First-principles data

formula, space group, case, method, result, lab value
(001)-oriented BaCaSi surface, Pnma, -, r2SCAN+rVV10, surface energy γ 0.72 J m-2, -
KNaTe, Pnma, -, DFT-r2SCAN, enthalpy of formation -1.22 eV atom⁻¹, -
Ba3P6O6N8, P-3, -, DFT-HSE06, theoretical minimum direct band gap 6.10 eV; D_calc 4.42 g/cm3; formation energy with respect to competing phases -57 meV atom⁻¹, -
LiFeS2, R3, -, DFT-r2SCAN, maximum local moment m_max 3.47 Bohr magnetons; volume magnetization μ0M 0.00 T; FM stabilisation energy against the most favourable competing order -440 meV per magnetic atom, -
NiAs-type BaO, P63/mmc, -, DFT-HSE06, theoretical band gap 3.65 eV, BaO (Fm-3m): band gap 3.95 eV
Cs4CoO2Te, Imm2, -, DFT-r2SCAN, enthalpy of formation -1.18 eV atom⁻¹, -
Ba3Ge4C2, Ibam, -, r2SCAN+rVV10, magnetic moment per atom 0.00 μB per atom, -
AlB2-type ZrB2, -, [11-20] axis strained uniaxially by +1.6%, DFT-r2SCAN, theoretical band gap 0.00 eV, -